Computed values

r2SCAN+rVV10 shifted to the HSE06 gap gives cesium thallium chloride (Cs2Tl3Cl5) (C2/m, monoclinic) a refractive index at long wavelengths of 1.86, an electronic permittivity of 3.45, a refractive index at 589 nm of 1.91, a birefringence at long wavelengths of 0.056, a birefringence at 589 nm of 0.062 and a Abbe number of 22. r2SCAN+rVV10 predicts that C13H11N3O (P-1) has an electron mass (at 5° from a) of 2.0 m_e and an electron mass (at 9° from the normal to the ac plane) of 6.6 m_e. HSE06 hybrid DFT gives sodium manganese chromium oxide (Na3MnCr3O8) (R-3m, rhombohedral) a sizes of the largest moments within atomic spheres (Mn) of 2.71 μB and a sizes of the largest moments within atomic spheres (Cr) of 2.47 μB. DFT (PBEsol) predicts that pyrochlore Bi2Ru2O7 has a shear modulus of 99 GPa and a Young's modulus of 255 GPa. r2SCAN meta-GGA predicts that Y6Ir2Ga intermetallic (Immm, orthorhombic) has an electrons per atom (filled shells, Y 4d) of 2.0, a band centre from the Fermi level (filled shells, Y 4d) of -1.79 eV, an electrons per atom (filled shells, Ir 5d) of 8.1, a band centre from the Fermi level (filled shells, Ir 5d) of -2.80 eV, an electrons per atom (filled shells, Ga 4s) of 1.2 and a band centre from the Fermi level (filled shells, Ga 4s) of -6.10 eV. r2SCAN+rVV10 gives gold aluminum telluride (AuAlTe2) (I-42m, tetragonal) a calculated least direct gap with spin-orbit coupling of 1.49 eV. PET-OMat-S (machine-learned potential) predicts that TaHfWMo intermetallic (F-43m, cubic) has a volume of 17.6 Å³/atom. r2SCAN meta-GGA gives lithium oxide (Li2O2) (Immm, orthorhombic) (remark: has imaginary modes) an electronic permittivity of 2.61, a refractive index of 1.62, a birefringence of 0.232, a reflectance below the gap of 0.055, an electronic polarisability of 2.81 Å³ per formula unit and a highest polar longitudinal frequency of 692 cm-1. r2SCAN+rVV10 gives Rb2CeP2S7 (C2) an electron density of states mass of 6.6 m_e, an effective density of conduction states at 300 K of 4.2e+20 per cm³, a distance to the next conduction band of its spin of 0.00 eV, a distance to the conduction bottom of the other spin of 0.49 eV, a hole density of states mass of 14 m_e and an effective density of valence states at 300 K of 1.3e+21 per cm³. DD-RSH-CAM predicts that Cd vacancy in CdGaPS (R3m) (remark: further charges may be stable) has a transition level above valence band (+2/+1) of 0.36 eV, a transition level below conduction band (+2/+1) of 2.01 eV, a transition level above valence band (+1/0) of 0.38 eV, a transition level below conduction band (+1/0) of 2.00 eV, a transition level above valence band (0/-1) of 0.54 eV and a transition level below conduction band (0/-1) of 1.83 eV. r2SCAN+rVV10 predicts that bismuth iodide (BiI3) (P-31m, trigonal) (temperature: 300 K) has a frequency below which heat is carried (50%) of 20 cm-1 and a frequency below which heat is carried (90%) of 52 cm-1. HSE06 hybrid DFT predicts that lithium chromium vanadium oxide (LiCr2VO6) (R3, rhombohedral) has a sizes of the largest moments within atomic spheres (Cr) of 2.44 μB and a sizes of the largest moments within atomic spheres (V) of 0.14 μB. r2SCAN+rVV10 predicts that 2H-MoSeS (temperature: 300 K) has a lattice thermal conductivity (a) of 68 W/(m K), a lattice thermal conductivity (b) of 68 W/(m K) and a lattice thermal conductivity (c) of 3.4 W/(m K). r2SCAN meta-GGA predicts that titanium niobium nitride (Ti2NbN3) (Immm, orthorhombic) (remark: metallic, and in good metals electrons carry most of the heat) has a bulk over shear modulus of 1.66, a longitudinal sound speed of 9.25 km/s, a transverse sound speed of 5.35 km/s, a mean sound speed of 5.94 km/s, a Debye temperature of 823 K and a minimum lattice thermal conductivity of 2.4 W/(m K). EAM (force field) gives Pt3Ni2Al intermetallic (Cmmm, orthorhombic) a shear modulus (Hill average) of 54.80 GPa, a Young's modulus (Hill average) of 150.8 GPa, a Poisson's ratio (Hill average) of 0.376, a longitudinal speed of sound in a polycrystal of 4.279 km/s, a transverse speed of sound in a polycrystal of 1.910 km/s and an elastic Debye temperature of 269.8 K. r2SCAN meta-GGA gives SrMgPdAg (R3m) an absorption of a small sphere in water (400 to 700 nm) of 38 μm²/μm³ and an absorption of a small sphere in water (700 to 1350 nm) of 6.3 μm²/μm³. rev-vdW-DF2 gives rock-salt AgBr (Fm-3m) (remark: without LO-TO splitting) a highest zone-center phonon frequency of 85 cm-1. Measurements on it find a highest zone-centre phonon of 79 cm⁻¹ (290 K, far-infrared reflection). r2SCAN meta-GGA gives Ti4Co5Al intermetallic (P4/mmm, tetragonal) (remark: metallic, and in good metals electrons carry most of the heat) a bulk over shear modulus of 1.70, a longitudinal sound speed of 6.66 km/s, a transverse sound speed of 3.82 km/s, a mean sound speed of 4.25 km/s, a Debye temperature of 538 K and a minimum lattice thermal conductivity of 1.4 W/(m K). HSE06 hybrid DFT predicts that Sc4SbTe2S2 (C2/m, monoclinic) has a calculated band gap of 0.00 eV. r2SCAN+rVV10 gives Rb2Pt3S4 (Fmmm) a nearest neighbours (Pt–S) of 2.35 Å and a nearest neighbours (Rb–S) of 3.45 Å. r2SCAN+U predicts that Sr3Ni2O6 (R-3c) (at 600 K) has a lattice thermal conductivity of 2.6 W/(m K), an isotopically pure lattice thermal conductivity of 2.6 W/(m K), a lattice thermal conductivity in 100 nm grains of 2.2 W/(m K), a lattice thermal diffusivity of 0.84 mm²/s, an isochoric heat capacity of 3.08 MJ/(m³ K) and a heat capacity weighted anharmonic linewidth percent of frequency of 5.5. r2SCAN meta-GGA gives silver nickel phosphide (AgNiP) (P-6m2, hexagonal) a lowest optical phonon at the zone centre (negative if imaginary) of 100.2 cm⁻¹. HSE06+D3(BJ) gives Nb2Re2S5Te3 (P3m1, trigonal) (ε_biax = -1% in the (0001) plane) a density of states within about 0.4 eV of the Fermi level of 0.524 states/eV per atom. r2SCAN with HSE06 band edges gives hafnium on the yttrium site in YPS4 (I4_1/acd, tetragonal) (Wyckoff 8a (0, 0.25, 0.38), at the chemical potential limit that most favors the defect) (remark: further charges may be stable) a formation energy with Fermi level at valence band top (charge +1) of -0.44 eV and a formation energy with Fermi level at valence band top (charge -1) of 4.35 eV.